compound	symmetry	theory	result	experiment
HfRhGe2	Pbam	DFT-r2SCAN	plasma frequency ωp 2.11 eV; rms electron group velocity at EF 2.27 ×10⁵ m/s; product of resistivity and mean free path 27.0 ×10⁻¹⁶ Ω m²; minimum unscreened plasma frequency 1.78 eV; maximum plasma energy ħω_p 2.34 eV; resistivity × MFP along the best axis 23.9 ×10⁻¹⁶ Ω m²	-
AcH2 (actinium dihydride)	Fm-3m	DFT-r2SCAN	plasma frequency ωp 4.07 eV; rms electron group velocity at EF 6.15 ×10⁵ m/s; product of resistivity and mean free path 18.7 ×10⁻¹⁶ Ω m²	-
Ba2Cd	I4/mmm	r²SCAN+rVV10	plasma frequency ωp 3.49 eV; rms electron group velocity at EF 4.47 ×10⁵ m/s; product of resistivity and mean free path 19.0 ×10⁻¹⁶ Ω m²; minimum unscreened plasma frequency 3.15 eV; maximum plasma energy ħω_p 3.65 eV; resistivity × MFP along the best axis 17.3 ×10⁻¹⁶ Ω m²	-
Sc6Ga2C	Fm-3m	DFT-r2SCAN	plasma frequency ωp 2.22 eV; rms electron group velocity at EF 2.40 ×10⁵ m/s; product of resistivity and mean free path 25.3 ×10⁻¹⁶ Ω m²; spin polarization P of the electric current 25 %	-
Rb4CrNp3S8	R-3m	r²SCAN+rVV10	plasma frequency ωp 0.25 eV; rms electron group velocity at EF 0.90 ×10⁵ m/s; product of resistivity and mean free path 807 ×10⁻¹⁶ Ω m²; minimum unscreened plasma frequency 0.12 eV; maximum plasma energy ħω_p 0.29 eV; resistivity × MFP along the best axis 618 ×10⁻¹⁶ Ω m²	-
La2RhPt7Ge	Amm2	DFT-r2SCAN	plasma frequency ωp 3.38 eV; rms electron group velocity at EF 4.34 ×10⁵ m/s; product of resistivity and mean free path 19.9 ×10⁻¹⁶ Ω m²; minimum unscreened plasma frequency 2.55 eV; maximum plasma energy ħω_p 4.12 eV; resistivity × MFP along the best axis 13.5 ×10⁻¹⁶ Ω m²	-
Sr2Pd6BiSb	C2/m	DFT-r2SCAN	plasma frequency ωp 3.50 eV; rms electron group velocity at EF 5.29 ×10⁵ m/s; product of resistivity and mean free path 22.1 ×10⁻¹⁶ Ω m²; minimum unscreened plasma frequency 3.14 eV; maximum plasma energy ħω_p 3.68 eV; resistivity × MFP along the best axis 19.5 ×10⁻¹⁶ Ω m²	-
Sc2Co3Sn	P6_3/mmc	DFT-r2SCAN	plasma frequency ωp 2.71 eV; rms electron group velocity at EF 2.91 ×10⁵ m/s; product of resistivity and mean free path 22.0 ×10⁻¹⁶ Ω m²; minimum unscreened plasma frequency 2.21 eV; maximum plasma energy ħω_p 3.51 eV; resistivity × MFP along the best axis 14.7 ×10⁻¹⁶ Ω m²	-
BaAu4In2Al	R-3m	DFT-r2SCAN	plasma frequency ωp 5.26 eV; rms electron group velocity at EF 9.16 ×10⁵ m/s; product of resistivity and mean free path 17.2 ×10⁻¹⁶ Ω m²; minimum unscreened plasma frequency 2.30 eV; maximum plasma energy ħω_p 6.24 eV; resistivity × MFP along the best axis 12.7 ×10⁻¹⁶ Ω m²	-
LaCo3Si7	R-3c	DFT-r2SCAN	plasma frequency ωp 1.77 eV; rms electron group velocity at EF 2.99 ×10⁵ m/s; product of resistivity and mean free path 52.8 ×10⁻¹⁶ Ω m²; minimum unscreened plasma frequency 1.43 eV; maximum plasma energy ħω_p 1.91 eV; resistivity × MFP along the best axis 44.9 ×10⁻¹⁶ Ω m²	-
1T-palladium ditelluride	-	r²SCAN+rVV10	plasma frequency ωp 5.54 eV; rms electron group velocity at EF 7.84 ×10⁵ m/s; product of resistivity and mean free path 13.7 ×10⁻¹⁶ Ω m²; minimum unscreened plasma frequency 5.17 eV; maximum plasma energy ħω_p 5.71 eV; resistivity × MFP along the best axis 13.0 ×10⁻¹⁶ Ω m²	plasma energy = 4.5 eV (in the basal plane, 10 K, infrared reflectivity)
NpRh3H	Pm-3m	DFT-r2SCAN	plasma frequency ωp 4.73 eV; rms electron group velocity at EF 3.72 ×10⁵ m/s; product of resistivity and mean free path 8.95 ×10⁻¹⁶ Ω m²	-
Pd5IrSe12	C2/m	r²SCAN+rVV10	plasma frequency ωp 1.98 eV; rms electron group velocity at EF 3.89 ×10⁵ m/s; product of resistivity and mean free path 52.3 ×10⁻¹⁶ Ω m²; minimum unscreened plasma frequency 1.54 eV; maximum plasma energy ħω_p 2.19 eV; resistivity × MFP along the best axis 43.4 ×10⁻¹⁶ Ω m²	-
ScTiCu	P4/nmm	DFT-r2SCAN	plasma frequency ωp 3.77 eV; rms electron group velocity at EF 2.96 ×10⁵ m/s; product of resistivity and mean free path 11.0 ×10⁻¹⁶ Ω m²; minimum unscreened plasma frequency 2.71 eV; maximum plasma energy ħω_p 4.20 eV; resistivity × MFP along the best axis 8.89 ×10⁻¹⁶ Ω m²	-
Sc3Au4Ga4	Immm	DFT-r2SCAN	plasma frequency ωp 4.07 eV; rms electron group velocity at EF 5.20 ×10⁵ m/s; product of resistivity and mean free path 17.2 ×10⁻¹⁶ Ω m²; minimum unscreened plasma frequency 2.41 eV; maximum plasma energy ħω_p 5.49 eV; resistivity × MFP along the best axis 10.2 ×10⁻¹⁶ Ω m²	-
Sc2Pt12Ge7	P-6	DFT-r2SCAN	plasma frequency ωp 2.43 eV; rms electron group velocity at EF 3.89 ×10⁵ m/s; product of resistivity and mean free path 33.5 ×10⁻¹⁶ Ω m²; minimum unscreened plasma frequency 2.40 eV; maximum plasma energy ħω_p 2.49 eV; resistivity × MFP along the best axis 32.4 ×10⁻¹⁶ Ω m²	-